MACE-MPA-0 (machine-learned potential) predicts that InPt₂Zn (space group No. 25) (-0.5% (010) biaxial strain) has a cell volume per atom of 16.4 A^3/atom.
r2SCAN predicts that BaRuF6 (space group R-3m) has an average net Bader charge per Ba atom of 1.79 e, an average net Bader charge per Ru atom of 2.20 e and an average net Bader charge per F atom of -0.67 e.
r2SCAN+rVV10 gives 1T-S₂Zr a Pugh's ratio B/G of 1.46, a longitudinal sound velocity vL of 4.37 km s⁻¹, a sound velocity vT (shear mode) of 2.61 km s⁻¹, an average elastic wave velocity vm of 2.89 km s⁻¹, a θD of 303 K and a glass limit of κ_lat of 0.66 W m⁻¹ K⁻¹.
r2SCAN gives CuPd₆Sb (space group No. 12) a density of states at the Fermi level with spin-orbit coupling of 0.42 per eV per atom.
r2SCAN+rVV10 predicts that rhombohedral RbNdSe₂(101̄1) with a tetragonal CdSnP₂(110) overlayer has an interface separation energy of 0.431 J/m2, a closest atomic contact across the interface of 2.62 Å and an interface dipole barrier of 1.83 eV.
HSE06 predicts that the (100) surface of CdSnO3 (space group Pnma) (11.2 Å film) has a computed lowest direct band-gap energy E_dir of 2.491 eV. Experiment gives bulk CdSnO3 (Pnma) an optical gap of 3.0 eV (at an unstated temperature).
r2SCAN+rVV10 predicts that PuRa₃Se₇ (space group No. 44) has a number of electrons in occupied 6d states per Pu atom of 2.4, a number of electrons in occupied 5f states per Pu atom of 5.1, a centre of gravity of the occupied Pu 5f states with respect to the top of the valence band of -1.27 eV, a number of electrons in occupied 4p states per Se atom of 4.7 and a centre of gravity of the occupied Se 4p states with respect to the top of the valence band of -1.79 eV.
PET-MAD-S 1.6 (machine-learned potential) gives ordered Zn₀.₅Cd₀.₅Br₂ (space group No. 17) a lowest optical phonon frequency at Γ (imaginary shown as negative) of 26.34 1/cm.
r2SCAN+rVV10 gives OsTe₄Tm₅ (space group No. 139) (remark: 4f moments left out; the magnetic order is undecided) a maximum atomic magnetic moment μ_max of 0.14 Bohr magnetons, a magnetisation μ0M of 0.01 T, an absolute value of the spin polarization at EF of 1 % and a magnetic energy difference ΔE = E_other − EFM (lowest-energy other order) of 0.2 meV per magnetic atom.
r2SCAN+rVV10 with HSE06 band edges gives Pm-3m TiIr3(110) on Pnma Ca2GeO4(010) (remark: this method failed a lab check: a barrier's change between two metals on one substrate) a ΦBn of 0.976 eV and a ΦBp of 4.48 eV.
r2SCAN+rVV10 gives amorphous Zr54Hf27Al19 oxide (remark: a learned potential made the glass; this method failed its lab check; its conductivities tend to be low) a thermal conductivity (Allen-Feldman, 100 K) of 0.438 W m⁻¹ K⁻¹, a thermal conductivity (Allen-Feldman, 150 K) of 0.631 W m⁻¹ K⁻¹, a thermal conductivity (Allen-Feldman, 200 K) of 0.775 W m⁻¹ K⁻¹, a thermal conductivity (Allen-Feldman, 250 K) of 0.880 W m⁻¹ K⁻¹, a thermal conductivity (Allen-Feldman, 400 K) of 1.05 W m⁻¹ K⁻¹ and a thermal conductivity (Allen-Feldman, 500 K) of 1.10 W m⁻¹ K⁻¹.
PBEsol+DMFT predicts that ReS₈TiV₂ (space group No. 38) has a computed band gap Eg of 0.00 eV.
r2SCAN predicts that Cu₄Mg₃P₄ (space group No. 71) has a DOS(EF) of 0.21 per eV per atom.
r2SCAN predicts that B₂Mg₂O₅ (0 1 1̄) (space group No. 2) (O termination above Mg) has a Δz of surface O (positive away from the slab center) of -0.06 Å.
r2SCAN predicts that Al₉Pt₃Y₂ (space group No. 15) has a magnitude of the Y spin magnetic moment with spin-orbit coupling of 0.16 Bohr magnetons and a net spin magnetic moment including spin–orbit interaction of 0.94 μB per formula unit.
r2SCAN+U gives Ga₃O₇V (space group No. 160) a shear elastic modulus of 58 GPa and a modulus of elasticity of 155 GPa.
r2SCAN gives Rh₃Y₂Zr (space group No. 164) an average net Bader charge per Y atom of 1.61 e, an average net Bader charge per Zr atom of 1.59 e and an average net Bader charge per Rh atom of -1.61 e.
r2SCAN predicts that RbAuF4 (space group I4/mcm) has a 1D u_rms(Rb) at 298 K of 0.160 Å, a 1D u_rms(Au) at 298 K of 0.144 Å and a 1D u_rms(F) at 298 K of 0.232 Å.
r2SCAN predicts that Ag₂Ca₃Zn (space group No. 123) has a R(450 nm) of 45 %, a R(550 nm) of 57 %, a R(633 nm) of 68 % and a R(650 nm) of 68 %.
r2SCAN predicts that GeSe₃Tl (space group No. 9) has a cell volume per atom of 31.7 A^3/atom.
r2SCAN predicts that SrCaF4 (space group R-3m) has an energy separation between the two highest valence bands of 0.06 eV.
r2SCAN+rVV10 predicts that RbLiBe2Cl6 (space group R-3) has a nearest-neighbour bond length d(Be–Cl) of 1.92 Å, a nearest-neighbour bond length d(Li–Cl) of 2.57 Å and a nearest-neighbour bond length d(Rb–Cl) of 3.24 Å.
r2SCAN predicts that the (01-11) surface of Tl2UO6 (space group P321) has a γ_surf of 0.73 J/m2.
r2SCAN predicts that MgScZn₃ (space group No. 63) has a second-order elastic constant C44 of 57.7 GPa, a second-order elastic constant C55 of 43.2 GPa and a second-order elastic constant C66 of 31.5 GPa.
SOGGA gives MgHg2Zn2S5 (space group C2221) a cell volume per atom of 22.0 A^3/atom.
r2SCAN+U gives n = 3 Ruddlesden-Popper Ca₄Mn₃O₁₀ a VB1–VB2 splitting in the spin channel of the VBM of 0.00 eV.
r2SCAN+rVV10 predicts that C₉H₁₂N₂O₇S (space group No. 2) has a Vzz(S) of 1.75 ×10²¹ V/m², an EFG asymmetry (S) of 0.74, a size of the S NMR quadrupolar coupling CQ of 2.94 MHz and a maximum sulfur nuclear quadrupole resonance (NQR) frequency of 1.60 MHz.
a fit to the RPA's screening (on r2SCAN's bands) gives ordered Ga₀.₇₅Al₀.₂₅Sb (space group No. 215) an inverse screening length of 1.14 Å⁻¹.
r2SCAN+rVV10 predicts that AgCsH₂I₄ (space group No. 23) has an electron effective mass along a of 0.30 m_0, an electron effective mass me* along the b direction of 0.42 m_0 and an electron effective mass along the c axis of 0.44 m_0.
r2SCAN predicts that PuSbO5 (space group C2/c) has a computed min. direct gap of 1.37 eV and a computed Eg^SOC of 1.16 eV.
r2SCAN+rVV10 predicts that trigonal CaI₂(0001) with a face-centered cubic Al(110) overlayer has a closest atomic contact across the interface of 3.89 Å and an interface dipole barrier of 0.293 eV.
r2SCAN predicts that Ti2Te (space group I4/mmm) has a cell volume per atom of 18.2 A^3/atom.